First-principles data

A random alloy of Co2MnGa0.75Sb0.25 [Fm-3m] was studied in r²SCAN, where its ΔE_f equals -0.21 eV atom⁻¹.

Within r²SCAN, Ni₃Sc₂Si [No. 194] is found to have a ΔE_f of -0.73 eV atom⁻¹.

A sheet of PbB2O3F2 [P31m] (1 layer) was studied in TPSS (remark: doubtful: it includes the strain energy of another functional's geometry), where its ΔE_f equals -2.25 eV atom⁻¹.

Within HSE, CGeSn₈ [No. 160] is found to have a ΔE_f of 0.42 eV atom⁻¹.

Ir₂VW [No. 65] was studied in optB86b-vdW, where its ΔE_f equals -0.39 eV atom⁻¹.

Mo₅NbW₄ [No. 123] was studied in HSE, where its ΔE_f equals -0.05 eV atom⁻¹.

Within r2SCAN+rVV10, KLi2ReBr8 [P-1] is found to have a ΔE_f of -1.05 eV atom⁻¹.

Within r²SCAN, LaBiO3 [P21/m] is found to have a ΔE_f of -2.46 eV atom⁻¹.

Within r²SCAN, As₄Ca₃Zn₂ [No. 12] is found to have a ΔE_f of -1.00 eV atom⁻¹.

Pb₆SSeTe₄ [No. 8] was studied in r2SCAN+rVV10 (remark: doubtful: it includes the strain energy of another functional's geometry), where its ΔE_f equals -0.55 eV atom⁻¹.

CsCe2S6 [Amm2] was studied in r2SCAN+rVV10, where its ΔE_f equals -1.72 eV atom⁻¹.

Mo₃S₇SnTe [No. 156] was studied in HSE06+D3(BJ), where its ΔE_f equals -0.69 eV atom⁻¹.

Within r2SCAN+rVV10, CCu₃LaO₅ [No. 31] is found to have a ΔE_f of -1.63 eV atom⁻¹.

Within r2SCANh, Cs2HgSn3Se8 [P212121] is found to have a ΔE_f of -0.75 eV atom⁻¹.

Sr2Cu2Ag [Immm] was studied in rSCAN (remark: doubtful: it includes the strain energy of another functional's geometry), where its ΔE_f equals -0.07 eV atom⁻¹.

Within r²SCAN, Cu₂SbSc₅ [No. 140] is found to have a ΔE_f of -0.47 eV atom⁻¹.

Within r²SCAN, O₅WZn₃ [No. 26] is found to have a ΔE_f of -1.75 eV atom⁻¹.

Within r²SCAN, CaGa2 [P63/mmc] is found to have a ΔE_f of -0.60 eV atom⁻¹. When it is measured, the formation enthalpy is -116 kJ/mol (at 298 K, by liquid-gallium solution calorimetry).

Within r²SCAN, CsRb3K2As2 [P3m1] is found to have a ΔE_f of -0.44 eV atom⁻¹.

Within PBE+U, Li2Gd2Fe5Cu3 [Pmmm] is found to have a ΔE_f of 0.08 eV atom⁻¹.

Within r²SCAN, NiS₅Y₆ [No. 12] is found to have a ΔE_f of -1.97 eV atom⁻¹.

Within r2SCAN+rVV10, AlAs₃Zn₃ [No. 186] is found to have a ΔE_f of -0.28 eV atom⁻¹.

Al₂InN₃ [No. 36] was studied in LDA, where its ΔE_f equals -1.18 eV atom⁻¹.

NbCdCl4 [C2/m] was studied in rVV10, where its ΔE_f equals -1.18 eV atom⁻¹.

Within r²SCAN, GaS [Pnnm] is found to have a ΔE_f of -0.71 eV atom⁻¹. Experimentally, GaS (P63/mmc) has a formation enthalpy of -194.1 kJ/mol (298 K).

Within HSE, Nb5W [P4/mmm] (remark: doubtful: it includes the strain energy of another functional's geometry) is found to have a ΔE_f of -0.01 eV atom⁻¹.

Al₂C₄Cl₇O₄Rh [No. 2] was studied in r2SCAN+rVV10, where its ΔE_f equals -1.20 eV atom⁻¹.

Cu₃O₁₂Ru₄ [No. 204] was studied in SevenNet-0 (machine-learned potential), where its ΔE_f equals -0.84 eV atom⁻¹.

Within rMS-RPBEl, CsAu3Se2 [P-3m1] is found to have a ΔE_f of -0.47 eV atom⁻¹.

Within r2SCAN+rVV10, (NO2)RhF6 [P2/m] is found to have a ΔE_f of -1.22 eV atom⁻¹.

Within r²SCAN, AlAu₆Ba₂In [No. 12] is found to have a ΔE_f of -0.60 eV atom⁻¹.

Within r2SCAN+rVV10, Br₂Zr [No. 166] is found to have a ΔE_f of -1.51 eV atom⁻¹. In the lab, Br2Zr (phase not stated) shows a formation enthalpy of -418 kJ/mol.